Simulation summary

MACE-MPA-0 (machine-learned potential) gives Ru4Rh3Co (space group Pm) (+0.8% biaxial strain in the (001) plane) a volume of 13.8 Å³ per atom.
r2SCAN+rVV10 gives tetragonal Cs2GeI2Br2 (space group #139) a volume of 43.2 Å³ per atom.
r2SCAN predicts that orthorhombic NbPdGe (niobium palladium germanide) (space group #62) has a volume of 15.9 Å³ per atom.
r2SCAN+rVV10 gives orthorhombic Ag2CrTe4 (silver chromium telluride) (space group #74) a volume of 27.5 Å³ per atom.
Stillinger-Weber (force field) predicts that HgZn3Se4 (space group P3m1) has a volume of 24.0 Å³ per atom.
r2SCAN gives MgZrRh4Zn2 (space group P4/mmm) a volume of 14.6 Å³ per atom.
r2SCAN gives WFePd6 (space group P4/mmm) a volume of 14.7 Å³ per atom.
r2SCAN predicts that trigonal Al3B3As4Sb2 (space group #156) ((0001)-plane biaxial strain: +0.75%) has a volume of 20.2 Å³ per atom.
HSE06 gives orthorhombic HgSnSe (mercury tin selenide) (space group #67) (under 1.5 GPa pressure) a volume of 26.4 Å³ per atom.
rVV10 gives triclinic C2H18CdN2O12S2 (space group #2) (under 1 GPa pressure) a volume of 8.8 Å³ per atom. In the lab, C2H18CdN2O12S2 (P-1) at ambient pressure shows a volume of 9.09 Å³/atom (293 K, diffraction).
r2SCAN gives trigonal Rb2PdPoO6 (space group #164) a volume of 18.3 Å³ per atom.
r2SCAN gives orthorhombic CoFeBi2O8 (cobalt iron bismuth oxide) (space group #65) ((100)-plane biaxial strain: +0.75%) a volume of 11.8 Å³ per atom.
r2SCAN predicts that GaSb (space group C2/m) has a volume of 29.1 Å³ per atom.
HSE06 gives tetragonal CoPd2Zn intermetallic (space group #99) (remark: doubtful) a volume of 14.3 Å³ per atom.
PET-OMat-S (machine-learned potential) gives rhombohedral BaSnS3 (barium tin sulfide) (space group #167) a volume of 26.1 Å³ per atom.
r2SCAN+rVV10 predicts that o'-P2O5 has a volume of 11.3 Å³ per atom. As measured, it has a volume of 11.69 Å³/atom (diffraction).
r2SCAN gives BaDy2O4 (space group Pnma) a volume of 15.5 Å³ per atom.
HSE06 gives monoclinic HfO2 (space group P21/c) a volume of 11.6 Å³ per atom. Experiment gives HfO2 (P21/c) a volume of 11.53 Å³/atom (diffraction).
r2SCAN predicts that Nb2VRh (space group P42/mmc) has a volume of 16.0 Å³ per atom.
vdW-DF-cx predicts that hexagonal ScPt5 intermetallic (space group #191) has a volume of 17.5 Å³ per atom.
r2SCAN gives tetragonal BeSi3As2 (space group #119) a volume of 19.4 Å³ per atom.
PBEsol gives Mg2RhSi (space group P63/mmc) a volume of 16.5 Å³ per atom.
r2SCAN gives CrPd4Cu3 (space group P4/mmm) a volume of 13.6 Å³ per atom.
r2SCAN gives orthorhombic Ba2Pt4Zn5 intermetallic (space group #69) a volume of 20.8 Å³ per atom.